## TiNb₂O₇ (space group Cm), n-type carriers
HSE06 + SOC results
S (900 K, doping 1e+18 cm⁻³): -661 μV K⁻¹
S (900 K, doping 1e+19 cm⁻³): -462 μV K⁻¹
S (900 K, doping 1e+20 cm⁻³): -266 μV K⁻¹
S (900 K, doping 1e+21 cm⁻³): -93 μV K⁻¹

## YHfCo₁₀ (space group Pmmm)
r2SCAN meta-GGA results
formation enthalpy: -0.08 eV atom⁻¹

## Mg₅PdAg₄ (space group P4/mmm)
r2SCAN meta-GGA results
perceptual lightness L*: 88
CIELAB red-green coordinate a*: 0.00
CIELAB b* (+ yellow, − blue): -2
CIELAB chroma C*: 2

## W₂GaC (space group R-3m)
DFT (PBEsol) results
lowest q = 0 optical phonon frequency ν_opt (minus sign if imaginary): 72.65 cm⁻¹

## Ca₂YHfAs₄ (space group P2/m)
r2SCAN meta-GGA results
theoretical bandgap energy: 0.00 eV

## Cu₂AsCl₆ (space group C2/c)
r²SCAN+U+rVV10 results
As quadrupolar coupling magnitude: 89.7 MHz
max. NQR freq. (As): 47.5 MHz

## C10H8BrS8 (space group C2/c)
r²SCAN+rVV10 results
R(450 nm): 17 %
R(550 nm): 13 %
R(633 nm): 11 %
R(650 nm): 11 %

## KSrFeF₆ (space group P312)
HSE06 hybrid DFT results
theoretical bandgap energy: 5.51 eV

## platinum ditelluride/single-layer tungsten disulfide contact
r²SCAN+rVV10 results
unrelaxed work of adhesion: 0.278 J/m2
monolayer–substrate separation: 3.496 Å
contact work function: 4.387 eV
shift of the vacuum level caused by the 2D overlayer: 0.075 eV

## LuCoC (space group P4₂/mmc)
r2SCAN meta-GGA results
remark: metallic, and in good metals electrons carry most of the heat
Pugh's ratio B/G: 1.99
speed of longitudinal sound waves: 5.03 km s⁻¹
S-wave velocity VS: 2.76 km s⁻¹
average sound velocity: 3.08 km s⁻¹
Debye temp.: 378 K
amorphous limit of the lattice thermal conductivity: 1.0 W/(m K)

## Mg₂MnNbO₆ (space group P1)
r²SCAN+U results
nearest-neighbour Mn–O distance: 1.90 Å
nearest-neighbour Nb–O distance: 1.90 Å
nearest-neighbour Mg–O distance: 2.00 Å

## SrCaSn₂O₆ (space group Pmc2₁), for T = 300 K
r2SCAN meta-GGA results
cutoff frequency for 50% of the phonon heat transport in 100 nm grains: 81 cm⁻¹
cutoff frequency for 90% of the phonon heat transport in 100 nm grains: 313 cm⁻¹

## LuPtAs (space group P6₃/mmc)
r2SCAN meta-GGA results
second-order elastic constant C11: 231 GPa
second-order elastic constant C12: 166 GPa
second-order elastic constant C13: 70.0 GPa
second-order elastic constant C33: 152 GPa
second-order elastic constant C44: 48.4 GPa

## Li₂W₂O₇ (space group P-1), Zn-on-Li substitution (Zn_Li), 2i position, fractional coordinates 0.14, 0.5, 0.77
r²SCAN with HSE06 band edges results
remark: further charges may be stable
ZPL position for hole capture by a center of charge 0: 3.67 eV
Franck-Condon shift dFC for capture of a hole by a center of charge 0: 1.04 eV
average phonon energy for hole capture in charge state 0: 77 meV
Huang–Rhys factor (lower bound) for hole capture in the 0 charge state: 13.5
classical hole capture barrier (q = 0): 1.65 eV
PL peak position for radiative hole capture by the 0 charge state: 2.63 eV

## CsBiMnCl₆ (space group P312)
r²SCAN+U+rVV10 results
shear modulus G: 5 GPa
Young's modulus E: 14 GPa

## B2 PdAl, +0.5% strain applied along the [111] axis
HISS results
theoretical bandgap energy: 0.00 eV

## YAsO₄ (space group P2₁/c)
r2SCAN meta-GGA results
Y 4d orbital occupancy per atom: 1.1
normalized first moment of the occupied Y 4d projected density of states about the VBM: -2.76 eV
As 4s orbital occupancy per atom: 0.5
normalized first moment of the occupied As 4s projected density of states about the VBM: -7.90 eV
As 4p orbital occupancy per atom: 1.2
normalized first moment of the occupied As 4p projected density of states about the VBM: -4.44 eV

## NaCuIrBr₆ (space group P-31c)
r2SCAN meta-GGA results
mean combined spin moment of each Cu atom and the polarization it induces: 1 μ_B

## LaNiPdSnSb (space group P4/nmm)
r2SCAN meta-GGA results
La-site Vzz: 2.50 ×10²¹ V/m²
electric field gradient asymmetry η at the lanthanum nucleus: 0.00
La quadrupolar coupling magnitude: 12.4 MHz
max. NQR freq. (La): 2.67 MHz
Ni-site Vzz: -1.05 ×10²¹ V/m²
electric field gradient asymmetry η at the nickel nucleus: 0.00

## GdCd₄O(BO₃)₃ (space group Cm)
r2SCAN meta-GGA results
net spin moment: 0.00 μB per atom

## La₂Pt₃Al₉ (space group C2/c)
r2SCAN meta-GGA results
remark: metallic, and in good metals electrons carry most of the heat
Pugh's ratio B/G: 1.58
speed of longitudinal sound waves: 5.41 km s⁻¹
S-wave velocity VS: 3.17 km s⁻¹
average sound velocity: 3.51 km s⁻¹
Debye temp.: 401 K
amorphous limit of the lattice thermal conductivity: 0.96 W/(m K)

## R-3c Al2O3(01-12) on P212121 ZnO2H2(101), fit 2
r²SCAN+rVV10 results
W_sep: 1.83 J/m2
d_min (film–substrate): 1.87 Å
interface dipole: 0.896 eV

## Pd₅Au(010) (space group C2/m), 8.3-Å-thick slab
DFT (PBEsol) results
surface energy γ: 1.95 J/m2

## YSc2AlN4 (space group C2/m), +2% biaxial strain in the (010) plane
MACE-MPA-0 (machine-learned potential) results
E_strain: 11.11 meV/atom
average of the two in-plane principal stresses (tension taken as positive): 7.410 GPa

## Ca₂NiRuSn₄ (space group Amm2)
r2SCAN meta-GGA results
shear modulus G: 41.1 GPa
Young's modulus E: 104 GPa
transverse contraction ratio: 0.26
density: 6.80 g cm⁻³
bulk modulus of elasticity: 70.5 GPa
Ranganathan–Ostoja-Starzewski anisotropy index: 0.70

## berlinite-type GaPO₄
r²SCAN shifted to the HSE06 gap results
long-wavelength index of refraction: 1.59
high-frequency dielectric constant: 2.53
optical constant n at 589 nm: 1.60
optical anisotropy Δn in the long-wavelength limit: 0.011
refractive-index anisotropy at 589 nm: 0.012
V-number: 76
experiment: refractive index 1.603 (quartz type, at 589 nm), electronic permittivity 2.57 (optical)

## Pt₂RhSb (space group Cmmm)
r2SCAN meta-GGA results
real permittivity ε′ at 633 nm: 13
imaginary relative permittivity (2nk) at 633 nm: 36

## LaGaSe₂ (space group P2₁), at 1 GPa
HSE06 hybrid DFT results
lowest q = 0 optical phonon frequency ν_opt (minus sign if imaginary): 47.62 cm⁻¹

## Sr₂Sn(100) with an yttrium scandate (110) overlayer
r²SCAN+rVV10 with HSE06 band edges results
valence band offset (YScO₃ relative to Sr₂Sn): -3.90 eV
conduction band offset (YScO₃ relative to Sr₂Sn): 1.88 eV

## HBr phase III, at 1 GPa
GW (G₀W₀@PBE) results
theoretical Eg (direct): 7.144 eV

## Cu₂NiTe₃ (space group P2₁/m)
r²SCAN+rVV10 results
Im ε_inter at ħω = 3 eV: 4.1
Im ε_inter at ħω = 5 eV: 7.9

## HfCoNiIn (space group F-43m)
r2SCAN meta-GGA results
nearest-neighbour Co–In distance: 2.71 Å
nearest-neighbour Hf–Co distance: 2.71 Å
nearest-neighbour Hf–Ni distance: 2.71 Å